DFT results

[r2SCAN+U] α-ferric oxide (R3̄c, #167), temperature: 300 K: size of cubic forces relative to harmonic forces in per cent for classical thermal motion = 15, four-phonon percentage of the total scattering rate of heat-carrying phonons = 5, off-diagonal contribution to lattice thermal conductivity in percent = 3
[r2SCAN+rVV10 with HSE06 band edges] Ca2Sb2S5 (P21/c), F on S's site, site 4e at 0.5 0.01 0.65, in the growth that favours it most: formation energy in the +1 charge state with the Fermi level at the valence band maximum = 0.40 eV, formation energy in the -1 charge state with the Fermi level at the valence band maximum = 2.62 eV
[r2SCAN] Ca2Cu4GaSn3 (P-4m2): DOS at EF with SOC = 0.37 per eV per atom
[r2SCAN] Ag₇IrF₁₂ (P1̄, #2): Ag 4d electron count per atom (filled states) = 9.8, band center ε_4d − EF of occupied Ag states = -1.52 eV, Ir 5d electron count per atom (filled states) = 6.5, band center ε_5d − EF of occupied Ir states = -3.44 eV, F 2p electron count per atom (filled states) = 5.6, band center ε_2p − EF of occupied F states = -4.29 eV
[r2SCAN with spin–orbit coupling] Zn₂Sn₂As₃P (C2, #5) (remark: The undoped crystal's own electrons and holes change the coefficient by 10 μV/K or more up to 10¹⁸ per cm³ at 600 K and up to 10¹⁹ at 900 K, and the second set's often at heavier doping and lower temperature too. Those values hang on the gap, and on giving electrons and holes the same relaxation time. r2SCAN usually makes a gap too narrow. HSE06 gives these bands a gap of 0.95 eV): Seebeck coefficient α without doping (third most conductive axis, T = 300 K) = -761 uV/K, Seebeck coefficient α without doping (third most conductive axis, T = 600 K) = -355 uV/K, Seebeck coefficient α without doping (third most conductive axis, T = 900 K) = -232 uV/K
[r2SCAN] La₄SiO₂ (Cmcm, #63): formation energy = -1.95 eV per atom
[r2SCAN] La4Ag3In (R-3m): La 5d PDOS at EF (states/eV/La atom) = 1.28, La 4f PDOS at EF (states/eV/La atom) = 0.098, Ag 4d PDOS at EF (states/eV/Ag atom) = 0.085, In 5s PDOS at EF (states/eV/In atom) = 0.037, In 5p PDOS at EF (states/eV/In atom) = 0.35
[HSE06] ordered Al₀.₆In₀.₄As (Imm2, #44): D_calc = 4.561 g/cm³, average distance from each atom to its closest neighbor = 2.493 Å, cell parameter a = 4.130 Å, cell length b = 20.65 Å, lattice parameter c = 5.850 Å, average distance from the In site to its 4 nearest neighbors = 2.627 Å
[r2SCAN] Hf₈MnCo₂ (C2/m, #12): mean imaginary part of the interband dielectric function from 800 to 2500 nm = 30
[r2SCAN and r2SCAN+rVV10] YInGeS₄ (P2₁, #4): static dielectric constant ε0 = 18.9
[r2SCAN] Ca₃AgO (Pm3̄m, #221): shear modulus μ = 28.5 GPa, Young's modulus = 72.4 GPa, Poisson's ratio = 0.27, D_calc = 3.65 g/cm³, modulus of hydrostatic compression = 52.6 GPa, Ranganathan–Ostoja-Starzewski anisotropy index = 0.40
[vdW-DF3-opt2] brucite magnesium hydroxide: C33 = 69.3 GPa, C44 = 28.1 GPa, C66 = 58.5 GPa; vs experiment: C33 = 46.3 GPa (brucite, trigonal, single crystal, 300 K, Brillouin scattering), C44 = 21.7 GPa (brucite, trigonal, single crystal, 300 K, Brillouin scattering)
[r2SCANh] BaTa2O6 (C2/m): formation energy = -3.23 eV per atom
[r2SCAN] Sr₂IrIn₂As₃ (P6̄m2, #187), (0001) surface plane: surface energy per unit area = 0.87 J m-2
[HSE06] La6Sb4O12Se3 (Fd-3m): calculated direct band gap = 1.76 eV, calculated E_gap with SO coupling = 1.73 eV, calculated minimum vertical band gap in the presence of SOC = 1.73 eV
[r2SCAN] Mg2Ni5ZnB2 (P4/mbm): reflectance (λ = 450 nm) = 48 %, reflectance (λ = 550 nm) = 58 %, reflectance (λ = 633 nm) = 59 %, reflectance (λ = 650 nm) = 59 %